Computed values

compound & space group & case & measured & method & remark & result \\
\hline
Mg2Ga2S2Se3 & P-3m1, no. 164 & - & - & PBEsol+D3(BJ) & - & formation enthalpy -1.00 eV/atom \\
BaPtSnGe2 & I4mm, no. 107 & - & - & PBEsol & - & in-plane ρ0 × λ (⊥ c) 15.20 10⁻¹⁶ Ω m²; product of resistivity and electron mean free path along the c direction 21.97 10⁻¹⁶ Ω m²; ν_VRH 0.297; polycrystalline longitudinal elastic wave velocity vl 3.928 km/s; polycrystalline shear wave velocity 2.110 km/s; Debye characteristic temperature from elastic data 247.0 K \\
CaZn(AsO4)F & C2/c & - & - & r²SCAN & - & average volume per atom 12.3 Å^3/atom \\
Sr2Ni2Cu & Immm, no. 71 & - & - & r²SCAN & - & bare Drude plasma energy 3.47 eV; smallest eigenvalue of the unscreened plasma frequency tensor 2.78 eV; ħω of the lowest plasmon 7.58 eV; −Re(ε)/Im(ε) at a wavelength of 633 nm 0.16; solar-weighted absorptance of an optically thick sample 46 %; T_vis of a 10 nm film 35 % \\
Al3Sc(111) on InTaO4(010) & - & - & - & r²SCAN+rVV10 with HSE06 band edges & - & Schottky barrier to the conduction band 1.08 eV \\
Y3AgGeS7 & P63, no. 173 & - & - & r²SCAN & - & EFG tensor eigenvalue Vzz for Ag 16.8 ×10²¹ V/m²; quadrupole asymmetry parameter for silver 0.00; EFG tensor eigenvalue Vzz for Y -4.95 ×10²¹ V/m²; quadrupole asymmetry parameter for yttrium 0.35; EFG tensor eigenvalue Vzz for Ge -2.53 ×10²¹ V/m²; quadrupole asymmetry parameter for germanium 0.00 \\
In7GaO12 & C2/c, no. 15 & hole transport & - & r²SCAN + SOC & The holes are so heavy that they may hop rather than move in bands, which the calculation assumes & Seebeck coefficient S at T = 300 K and doping concentration 1e+18 cm⁻³ 776 μV/K; Seebeck coefficient S at T = 300 K and doping concentration 1e+19 cm⁻³ 578 μV/K; Seebeck coefficient S at T = 300 K and doping concentration 1e+20 cm⁻³ 380 μV/K; Seebeck coefficient S at T = 300 K and doping concentration 1e+21 cm⁻³ 190 μV/K \\
TaTiW2 & P4/mmm, no. 123 & 1 + 1 superlattice & - & r²SCAN+SOC & - & reflectivity at 589 nm 48.23 %; refractive index n (λ = 589 nm) 2.665; Im(ñ) at 589 nm 2.676; refractive index n (λ = 193 nm) 1.190; Im(ñ) at 193 nm 3.155 \\
Sc6WSb2 & P-62m, no. 189 & - & - & r²SCAN & - & plasma energy ħω_p 1.06 eV; vF,rms 1.71 ×10⁵ m/s; ρ0 × λ 80.7 ×10⁻¹⁶ Ω m²; lowest plasma frequency ωp 0.83 eV; max. plasma freq. 1.16 eV; ρλ along the most favorable axis 67.5 ×10⁻¹⁶ Ω m² \\
Y2Pt3AlSi4 & P-4m2, no. 115 & - & - & r²SCAN & - & mean interband ε″ (800–2500 nm) 25 \\
CrZrTiO6 & P42nm, no. 102 & - & - & r²SCAN+U & - & E_hull 103 meV per atom; D_calc 4.86 g/cc \\
Y2Mg3Pd4 & P-3m1 & - & - & r²SCAN & - & EFG tensor eigenvalue Vzz for Y 3.73 ×10²¹ V/m²; quadrupole asymmetry parameter for yttrium 0.00 \\
ZrAuGa & P-6m2, no. 187 & gap: HSE06 & - & r²SCAN, with independent particles & - & film thickness required to reach an optical density of 3 at 193 nm 44 nm; refractive index n of the film at 193 nm 1.65; film extinction coefficient at 193 nm 2.45 \\
ScTiN & P-6m2 & - & - & PBEsol & - & formation enthalpy -1.26 eV/atom \\
InGa3As4 (210) & P-43m, no. 215 & top layer As, then 2 Ga, from the bulk band edges & - & HSE06 & - & surface ionization energy 5.00 eV \\
Cu2ZnSiSe4 & Pmn21 & electrons & - & HSE06 + SOC & - & Seebeck coefficient S at T = 300 K and doping concentration 1e+18 cm⁻³ -260 μV/K; Seebeck coefficient S at T = 300 K and doping concentration 1e+19 cm⁻³ -99 μV/K; Seebeck coefficient S at T = 300 K and doping concentration 1e+20 cm⁻³ -34 μV/K \\
CaHCl3 & P21/c, no. 14 & - & - & r²SCAN+rVV10 & - & calculated Eg (direct) 6.24 eV \\
B1 zinc(II) oxide & - & -1% uniaxial strain along [111] & unstrained ZnO (P63mc): volume = 11.80 Å³/atom (diffraction) & PET-OMat-S (machine-learned potential) & - & average volume per atom 10.2 Å^3/atom \\
C7H5Br2NO2 & P-1, no. 2 & at 3 GPa & - & HSE06+D3(BJ) & - & calculated band gap Eg 3.55 eV \\
Ta2Co2Zn & P4/mbm & - & - & r²SCAN & - & interband ε2 at 3 eV 23; interband ε2 at 5 eV 12 \\
Hf(0001) on SrHfO3(001) & - & - & - & r²SCAN+rVV10 & - & interlayer distance at the interface 1.33 Å \\
SnPt2S2Se4 & Cm & neutral Se vacancy (site 1 of 4), 36-atom cell & - & r²SCAN+D3(BJ) & - & average outward displacement of the defect's nearest neighbors 0.126 Å; largest atomic shift in the host crystal 0.328 Å \\
VFeNiSi & F-43m, no. 216 & - & - & r²SCAN & - & real part of the dielectric function at 633 nm 11; imaginary permittivity ε″ at 633 nm 20 \\
Li2MgGeCl6 & R3, no. 146 & - & - & r²SCAN & - & E_hull 53 meV per atom; energy of cohesion 3.36 eV/atom; D_calc 2.55 g/cc \\
Al8P4As3Sb & P3m1 & -2.25% uniaxial strain along [11-20] & - & GFN1-xTB (tight binding) & without LO-TO splitting & highest phonon wavenumber at q = 0 (without LO–TO splitting) 468 cm⁻¹ \\
Th2Al & I4/mcm & - & - & r²SCAN & - & MCIA on diamond(001) (strain ≤ 2%) 152 Å²; misfit strain for the best simple match to diamond(001) 11.1 % \\
Ca3Al4Sn2 & P-62m & - & - & r²SCAN & - & bulk modulus K 53 GPa \\
Mg0.875Zn0.125SiP2 & I-42d & random alloy & - & r²SCAN & - & formation enthalpy -0.51 eV/atom \\
GdScSb & P4/nmm, no. 129 & - & - & r²SCAN+rVV10 & - & calculated SOC-corrected band gap 0.00 eV \\
V2CAs & P63/mmc, no. 194 & spin-orbit: if heavy & - & r²SCAN & - & ρ(300 K) for 8 nm × 8 nm wire (r2SCAN, SOC-corrected where applicable) 32.5 μΩ-cm \\
Zr2Si & I4/mcm & - & a = 6.612 Å (tetragonal), density = 6 g/cm³ (C16) & r²SCAN & - & length of lattice vector a 6.635 Å; length of lattice vector c 5.290 Å; D_calc 6.005 g/cc; mean NN distance 2.768 Å; mean interatomic distance between zirconium and its 15 nearest neighbouring atoms 3.215 Å \\
AgV4S8 & F-43m, no. 216 & - & - & r²SCAN & - & interband ε2 at 0.5 eV 8.7; interband ε2 at 0.75 eV 19; interband ε2 at 1 eV 8.7; interband ε2 at 1.25 eV 16; interband ε2 at 1.5 eV 12; interband ε2 at 2 eV 9.9 \\